Calculated properties

Ba<sub>3</sub>Si<sub>6</sub>O<sub>12</sub>N<sub>2</sub> (P-3)
functional: DFT-r2SCAN
thermal expansion coefficient along the a axis at 300 K: 6.4 10⁻⁶/K
linear thermal expansion coefficient α<sub>b</sub> at 300 K: 6.4 10⁻⁶/K
axial thermal expansivity α<sub>c</sub> at 300 K: 14.6 10⁻⁶/K

Rh<sub>4</sub>Ir<sub>5</sub> (Immm)
functional: DFT-r2SCAN
ω<sub>p</sub>: 8.46 eV
rms Fermi velocity ⟨v_F²⟩^(1/2): 6.22 ×10⁵ m/s
ρλ: 4.56 ×10⁻¹⁶ Ω m²
lowest plasma frequency ω<sub>p</sub>: 7.99 eV
plasma frequency along the direction where it is highest: 9.12 eV
ρλ product along the best axis: 3.86 ×10⁻¹⁶ Ω m²

IrGe2 (Pnnm)
functional: DFT-r2SCAN
bulk modulus B: 152 GPa

Pd15ReSe32 (P-1)
functional: DFT-r2SCAN
elastic shear modulus: 28 GPa
Young's modulus: 73 GPa

tetragonal KO2 (I4/mmm)
functional: BEEF-vdW
cell volume per atom: 18.7 Å3/atom
measured: volume = 18.16 Å³/atom (diffraction)

In3AlO6 (R-3)
functional: a search for surface states (r2SCAN)
remark: may differ on a face or cut of like energy
computed surface E<sub>g</sub> with a semi-local functional: 1.12 eV

VMnB<sub>4</sub> (I-4m2)
functional: DFT-r2SCAN
bare conduction-electron plasma energy E<sub>p</sub>: 2.72 eV
solar-weighted absorptance of an optically thick sample: 44 %
light transmittance τ<sub>v</sub> of a 10 nm layer: 22 %
mean imaginary dielectric constant ε₂ due to interband transitions at wavelengths of 800 to 2500 nm: 41

CsLiP<sub>2</sub>O<sub>6</sub> (Fdd2)
functional: DFT-r2SCAN
computed minimum direct band gap: 6.18 eV

CsSbF<sub>4</sub> (Pbam), (110) surface, Cs-terminated, with F beneath, from the bulk band edges
functional: DFT-r2SCAN
valence band maximum below the vacuum level: 5.97 eV

PtGaF<sub>6</sub> (P-1)
functional: DFT-r2SCAN
occupation n_5d per Pt atom: 7.8
mean energy of the filled platinum 5d states measured from the valence band edge: -2.58 eV
occupation n_4s per Ga atom: 0.4
mean energy of the filled gallium 4s states measured from the valence band edge: -7.75 eV
occupation n_4p per Ga atom: 0.5
mean energy of the filled gallium 4p states measured from the valence band edge: -5.74 eV

α-Mg<sub>2</sub>V<sub>2</sub>O<sub>7</sub> (P2<sub>1</sub>/c), Li substituting for Mg (Li<sub>Mg</sub>), 4e (0.31, 0.11, 0.18)
functional: r2SCAN with HSE06 band edges
zero-phonon transition energy for electron capture by the q = 0 defect: 3.63 eV
Franck-Condon shift d<sub>FC</sub> for capture of an electron by a center of charge 0: 0.81 eV
mean energy of the phonons coupled to electron capture by a center of charge 0: 79 meV
lower limit on the Huang–Rhys factor for electron capture by a center of charge 0: 10.3
classical energy barrier to non-radiative electron capture by the defect in charge state 0: 2.43 eV
PL band maximum ħω_max for radiative capture of a CBM electron in charge state 0: 2.81 eV

Na<sub>5</sub>At<sub>4</sub>Cl (I4/mmm)
functional: r2SCAN+rVV10
minimum sodium–chlorine bond distance d<sub>min</sub>: 2.77 Å
minimum sodium–astatine bond distance d<sub>min</sub>: 3.11 Å

TiV5 (C2/m)
functional: DFT-r2SCAN
V–V nearest-neighbor distance: 2.60 Å
minimum titanium–vanadium bond distance d<sub>min</sub>: 2.65 Å

HfRuPtGa (I-4m2)
functional: DFT-r2SCAN
CIELAB lightness L*: 75
a* coordinate in CIELAB color space: 1
CIE b*: -1
chroma C*: 1

NpO6SrTi (P-31c)
functional: r2SCAN shifted to the HSE06 gap
ordinary index n<sub>o</sub> at 589 nm (E ⊥ c): 2.18
refractive index n in the crystallographic c direction at λ = 589 nm: 1.93

MgMnSe<sub>2</sub> (P-4m2), (001) biaxial strain, ε = +2%
functional: DFT-HSE06
hole effective mass (harmonic mean over directions): 0.465 m_e
maximum site-projected spin moment: 4.497 Bohr magnetons